Computed values

Within DFT-PBEsol, ordered Ga0.5Al0.5Sb (P-4m2) (+2.4% equibiaxial strain in (001)) is found to have a calculated E_gap of 0.19 eV. Within DFT-HSE06, ordered Al0.5Ga0.5N (R-3m) is found to have a calculated E_gap of 3.73 eV. Within PW91, CHfTi (R3m) is found to have a calculated E_gap of 0.00 eV. Within DFT-HSE06, Cs6OTe2 (Fm-3m) is found to have a calculated E_gap of 2.57 eV. MnO (Cmc21) was studied in r2SCAN+U, where its calculated E_gap equals 0.93 eV. As measured, MnO (manganosite, Fm-3m) has a band gap of 3.6 eV. Ca3Al2Si6 (P-3m1) was studied in DFT-r2SCAN, where its calculated E_gap equals 0.00 eV. Within DFT-HSE06, F3La (R-3c) is found to have a calculated E_gap of 8.83 eV. Measurements on F3La (P-3c1) find a band gap of 10.0 eV (approximate). Within r2SCAN+rVV10, LiMgCl3 (R-3) is found to have a calculated E_gap of 6.55 eV. Within DFT-r2SCAN, CoGa5Ti (P4/nmm) is found to have a calculated E_gap of 0.00 eV. Within DFT-PBE, TlCr5Te2Se6 (C2/m) is found to have a calculated E_gap of 0.00 eV. Within DFT-r2SCAN, BaCaCdBiAs (Cmc21) is found to have a calculated E_gap of 0.40 eV. ordered In0.75Ga0.25As (R3m) (+0.8% equibiaxial strain in (0001)) was studied in DFT-r2SCAN (remark: doubtful: the gap is so narrow that the bands may be crossed or inverted), where its calculated E_gap equals 0.07 eV. Experimentally, unstrained In0.75Ga0.25As (alloy, F-43m) has a band gap of 0.57 eV (12 K, band-to-band photoluminescence peak). cubic CdTe (at 2 GPa) was studied in PBEsol0, where its calculated E_gap equals 2.18 eV. Experiment gives CdTe (zinc blende, F-43m) at ambient pressure a band gap of 1.5 eV. Within DFT-PBEsol, PV (P63/mmc) (fixed TiP cell) is found to have a calculated E_gap of 0.00 eV. Within DFT-PBE, CaCu2Si2 (I4/mmm) is found to have a calculated E_gap of 0.00 eV. Within DFT-r2SCAN, In3Lu2ThY2 (Cmcm) is found to have a calculated E_gap of 0.00 eV. ThTe2BrCl (P-1) was studied in r2SCAN+D4, where its calculated E_gap equals 0.39 eV. Within DFT-PBEsol, beta-quartz GeO2 (P6222) is found to have a calculated E_gap of 3.19 eV. Experiment gives GeO2 (rutile, P42/mnm) a band gap of 4.68 eV (10 K, optical absorption). ordered Mg0.5Zn0.5O (P-6m2) (+1% equibiaxial strain in (0001)) was studied in HSE06@PBE, where its calculated E_gap equals 2.91 eV. As measured, Mg0.5Zn0.5O (alloy, P63mc) has a band gap of 4.5 eV (film). The (110) surface plane of ordered Sn0.5Si0.5O2 (I41/amd) (4.6 Å thick layer) was studied in DFT-PBE, where its calculated E_gap equals 1.73 eV. CaCuO2 (P4/mmm) (+2% (100) biaxial strain, out-of-plane dimension fixed) was studied in DFT-PBE, where its calculated E_gap equals 0.00 eV. Experimentally, unstrained CaCuO2 (P4/mmm) has a band gap of 1.5 eV. Within DFT-HSE06, BCCa2F3 (P4/nbm) is found to have a calculated E_gap of 1.42 eV. orthorhombic GeSe was studied in rev-vdW-DF2, where its calculated E_gap equals 0.00 eV. Experimentally, GeSe (Pnma) has a band gap of 1.1 eV (orthorhombic distorted rocksalt). Within DFT-HSE06, LiZnSiPN4 (Pc) is found to have a calculated E_gap of 5.48 eV.